Calculations on ordered K$_{0.25}$Li$_{0.75}$Br [Pmn2$_{1}$, #31] with r2SCAN+rVV10 yield a calculated energy band gap of 5.01 eV.

With DFT-r2SCAN, we obtain for Zr2BI [P63/mmc] (no spin) a ρ of 6.63 g/cm^3, a cohesion energy of 5.45 eV per atom and a D(E$_{F}$) of 0.255 per eV per atom.

With DFT-PBEsol, we obtain for hexagonal tungsten carbide a c-axis resistivity–mean free path product of 27.74 10⁻¹⁶ Ω m².

With r2SCAN+D3(BJ), we obtain for KNaTe [P4/nmm, #129] an elastic constant C$_{13}$ of 14.39 GPa, an elastic constant C$_{33}$ of 31.85 GPa, an elastic constant C$_{44}$ of 9.56 GPa, a Hill-averaged Poisson ratio of 0.270, a polycrystalline P-wave velocity of 3.304 km/s and a polycrystalline transverse sound velocity of 1.855 km/s.

Calculations on LiAuGe [P6$_{3}$/mmc, #194] with PBE+D3(BJ) yield a ΔH$_{f}$ of -0.41 eV per atom.

With DFT-r2SCAN, we obtain for Ac2TiGe2O9 [I222] a ρ of 6.97 g/cm^3, an E$_{hull}$ (compound itself excluded from the hull) of 92 meV/atom and a cohesion energy of 6.07 eV per atom.

With r2SCAN+rVV10, we obtain for the (331) surface of Ba2Rh [Fm-3m] a WF of 2.35 eV.

Calculations on Rb$_{2}$AgFeCl$_{6}$ [Fm$\bar{3}$m, #225] with r2SCAN+rVV10 yield a net spin moment of 0.00 Bohr magnetons per atom.

With SevenNet-0 (machine-learned potential), we obtain for BiIn$_{2}$GaS$_{6}$ [R3, #146] (remark: without LO-TO splitting) a highest Γ-point phonon frequency of 294 cm^-1.

With DFT-PBEsol, we obtain for Zn$_{2}$SnGeO$_{6}$ [R3, #146] a volume per atom of 10.4 Å^3/atom.

With DFT-PBEsol, we obtain for La2CF [P-3m1] an electron-phonon resistivity at 300 K of 143.9 micro-ohm cm.

Calculations on a 2D form of Sb$_{3}$GaSe$_{4}$Te$_{2}$ [Cm, #8] (1L) with DFT (LDA) yield a cleaving energy of 0.28 J/m².

With DFT-HSE06, we obtain for alpha-copper gallium oxide a calculated energy band gap of 2.50 eV. Experimentally, CuGaO2 (R-3m) has a band gap of 2.55 eV (powder, optical absorption).

Calculations on CuI, doped with 10^16 cm⁻³ Zn, grown at 350 °C with anion share 0.7 with HSE (33% exact exchange) defect energies in mass action yield a log₁₀(p/cm⁻³) of 19.96.

With HSE06@PBE, we obtain for hafnium silicate (HfSiO$_{4}$) [F$\bar{4}$3m, #216] a calculated maximum bandgap in the neighbourhood of the Fermi energy of 6.458 eV and a calculated energy separation between the highest filled and lowest empty states of 6.458 eV. In the lab, HfSiO4 (amorphous) shows a band gap of 6.0 eV.

Calculations on CoCu2Al [P4/mmm] with DFT-PBEsol yield a ρ of 7.740 g/cm^3, a mean nearest-neighbour distance of 2.466 Å, an a of 3.487 Å, a unit cell dimension c of 3.757 Å and a mean distance d$_{avg}$ of the 12 nearest atoms from the Co site of 2.531 Å.